DFT results

BaPd₂As (I4₁/amd, no. 141) by r2SCAN+rVV10 → per-atom electron population of the occupied As(4p) states 4.1, centre of gravity of the occupied As 4p states with respect to the Fermi energy -2.74 eV
Co₃Ni (R3̄m, no. 166), (0001) in-plane biaxial strain of +1.5% by LDA → near-Fermi-level density of states (DOS, window half-width ≈ 0.2 eV) 1.200 states/eV per atom, ⟨v_F⟩ 2.811 10⁵ m/s, spin polarisation in the vicinity of the Fermi level -71.09 %, max. atomic spin moment m_s 1.566 Bohr magnetons
Ba2RhCu (P63/mmc), pair: Cu Rh by PET-MAD, in a cluster expansion on structures that the potential relaxed and DFT didn't → order–disorder transition temperature from an MLIP-based cluster expansion 260 K, temperature at which the structure becomes fully disordered in a cluster expansion trained on machine-learning potential energies 430 K, anti-site defect concentration at T = 1000 K (MLIP-trained CE) 49.2 %, chemical ordering energy from a cluster expansion fitted to a machine-learning potential 9 meV/atom
Ti₃NbRh₄ (Pmma, no. 51) by r²SCAN → optical reflectivity R at 450 nm 51 %, optical reflectivity R at 550 nm 53 %, optical reflectivity R at 633 nm 58 %, optical reflectivity R at 650 nm 58 %
M-LiTa₃O₈, (010) surface plane, top layer 2 O, then 2 O and Ta, from the bulk band edges by HSE06 → conduction band minimum below the vacuum level 3.93 eV
Pb₂Cu₃PdO₇ (P2/m, no. 10) by r²SCAN → calculated density 8.25 g/cm^3, energy above the lowest-energy combination of other phases 70 meV/atom, cohesive energy per atom 3.99 eV atom⁻¹
ferroelectric LiNbO3 (R3c), Ti on Nb's site by HSE06 (remark: further charges may be stable) → charge-state transition level (2+/3+) referenced to the VBM 1.32 eV, charge-state transition level (2+/3+) under the CBM 3.80 eV, charge-state transition level (1−/2+) referenced to the VBM 1.39 eV, charge-state transition level (1−/2+) under the CBM 3.74 eV
MoTeO₆ (P2₁/c, no. 14) by r2SCAN+U → G 95 GPa, Young's modulus E 203 GPa
CaMg₃₀NiO₃₂ (P4/mmm, no. 123) by r2SCAN+U → EFG tensor eigenvalue V_zz for Ca -0.03 ×10²¹ V/m², EFG asymmetry parameter η at the Ca site 0.00, magnitude of C_Q(Ca) 0.029 MHz, frequency of the uppermost Ca NQR line 0.006 MHz, EFG tensor eigenvalue V_zz for Ni 0.96 ×10²¹ V/m², EFG asymmetry parameter η at the Ni site 0.00
gadolinium aluminum garnet (Gd₃Al₅O₁₂) by an estimate of Ce³⁺'s light (PBEsol ΔSCF and a learned potential's force constants) → estimated ΔE_Stokes(Ce³⁺) 0.23 eV, estimated FWHM of each of the two Ce³⁺ emission bands at 300 K 208 meV
Be₅STe₄ (R3m, no. 160), under biaxial strain of +2% in the (101̄0) plane, other dimensions fixed by r²SCAN → min. optical phonon freq. at Γ (imag. as negative) 48.42 cm-1
RbSr₂SbO₅ (Immm, no. 71) by r²SCAN → r2SCAN band gap without spin-orbit coupling 3.24 eV
CsRb₃O₂ (Pn3̄m, no. 224) by r²SCAN → r2SCAN band gap without spin-orbit coupling 1.83 eV
NaCoZr2F11 (C2/m) by HSE06 → maximum magnitude of the atomic-sphere moment μ(Co) 2.67 Bohr magnetons
MnRhCoSi (F-43m), -2% biaxial strain in the (001) plane by MACE-MPA-0 (machine-learned potential) → V/N 12.3 Å3/atom
LuFeO₃ (R3̄c, no. 167) by PBEsol+SOC → computed bandgap 0.00 eV; vs experiment: LuFeO3 (Pnma): optical gap = 2.06 eV (taking the gap as direct, at an unstated temperature, from a Tauc plot of absorbance, on a powder)